| Crystal | Space group | Case | experiment | Functional | Remark | Result |
|---|---|---|---|---|---|---|
| monoclinic NH4NaPO3F·H2O | Pc, monoclinic | - | - | r²SCAN+rVV10 and r²SCAN | signs depend on the cell's orientation | piezoelectric charge constant (d11) 1.1 pC/N; piezoelectric charge constant (d12) 0.5 pC/N; piezoelectric charge constant (d13) -4.3 pC/N; piezoelectric charge constant (d15) -1.2 pC/N; piezoelectric charge constant (d24) 3.1 pC/N; piezoelectric charge constant (d26) 0.1 pC/N |
| monoclinic Hf5Zr2N2 | C2/m, monoclinic | - | - | MS-PBEl | - | density of states within about 0.2 eV of the Fermi energy 0.890 states/eV per atom |
| monoclinic InAtBr2 | C2/m, monoclinic | - | - | r²SCAN+rVV10 | - | band center ε_4p − E_VBM of occupied Br states -2.06 eV |
| enargite (Cu3AsS4) | - | -0.5% (100) biaxial strain | unstrained Cu3AsS4 (Pmn21): smallest direct gap = 1.44 eV (optical and photocurrent spectra) | BEEF-vdW | doubtful: the gap is so narrow that the bands may be crossed or inverted | calculated Eg^dir 0.051 eV |
| C10H4Fe2O7S | P-1 | - | - | r²SCAN+rVV10 | - | me* at 10° from a 14 m0; electron effective mass m* along a direction tilted 16° from the reciprocal axis b* 36 m0 |
| tetragonal LuRu2Si2 | I4/mmm, tetragonal | - | - | r²SCAN | - | bare plasma frequency ωpl 4.72 eV; root-mean-square Fermi velocity 5.74 ×10⁵ m/s; λ × ρ0 13.1 ×10⁻¹⁶ Ω m²; lowest free-carrier plasma energy 4.35 eV; largest principal plasma frequency 5.40 eV; resistivity × MFP along the best axis 10.0 ×10⁻¹⁶ Ω m² |
| köttigite (Zn3(AsO4)2·8H2O) | - | - | density = 3.33 g/cm³ (koettigite) | r²SCAN+rVV10 | - | energy above the ground-state hull 0.0 meV atom⁻¹; cohesive energy per atom 3.81 eV per atom; theoretical density 3.39 g/cm3 |
| junction between Hg0.125Zn0.8125Mg0.0625Te and Al0.5Ga0.5Sb, coherently strained to (110)-oriented GaSb | - | - | - | HSE06 + spin-orbit coupling | - | valence band offset Ev(Hg0.125Zn0.8125Mg0.0625Te) − Ev(Al0.5Ga0.5Sb) -0.494 eV; calculated band gap Eg of Hg0.125Zn0.8125Mg0.0625Te 1.62 eV; calculated band gap Eg of Al0.5Ga0.5Sb 1.15 eV |
| cubic BN | F-43m, cubic | Mg_B-V_B associate | - | r²SCAN | Mg_B–v_B(-4) may not be converged; Mg_B–v_B can rearrange into a lower defect | ε(3−/4−) − Ev 4.48 eV |
| hexagonal Zn2Mo3O8 | P63mc, hexagonal | p-type conduction | - | r²SCAN+U + spin-orbit coupling | The holes are so heavy that they may hop rather than move in bands, which the calculation assumes | Seebeck coefficient S at T = 600 K and doping concentration 1e+18 cm⁻³ 840 uV/K; Seebeck coefficient S at T = 600 K and doping concentration 1e+19 cm⁻³ 642 uV/K; Seebeck coefficient S at T = 600 K and doping concentration 1e+20 cm⁻³ 443 uV/K; Seebeck coefficient S at T = 600 K and doping concentration 1e+21 cm⁻³ 245 uV/K |
| rhombohedral HgHfF6 | R-3, rhombohedral | - | - | r²SCAN | - | calculated direct band gap with SOC 4.61 eV |
| β-SnSe | Cmcm, orthorhombic | +1% [001] uniaxial strain | unstrained SnSe (orthorhombic, distorted NaCl, Pnma): hole mass = 0.15 m_e | mBJ | - | directionally averaged hole effective mass (harmonic mean) 0.124 m0 |